Laboratory data

- LiFe6Ge6 (P6/mmm, Z = 3, diffraction): volume of the conventional unit cell (experimental) 531.9 Å³
- Pb2Rh (C16 type, I4/mcm, 12 atoms per cell): volume of the conventional unit cell (experimental) 260.5 Å³
- Sc(FeGe)6 (P6/mmm, Z = 1, 2 K, powder neutron diffraction): volume of the conventional unit cell (experimental) 177.1 Å³
- Bi2Se3 (tetradymite, R-3m, hexagonal axes, 15 atoms per cell, 298 K): volume of the conventional unit cell (experimental) 426 Å³
- RbAuS2O8 (P-1, 12 atoms per cell, diffraction): volume of the conventional unit cell (experimental) 174.4 Å³
- Ba3CaNb2O9 (P-3m1, 15 atoms per cell): volume of the conventional unit cell (experimental) 219.2 Å³
- Li2Ca2Ta3O10 (Ruddlesden-Popper n = 3, I4/mmm, Z = 2): volume of the conventional unit cell (experimental) 402.9 Å³
- Ti2Cu (I4/mmm, 6 atoms per cell): volume of the conventional unit cell (experimental) 93.47 Å³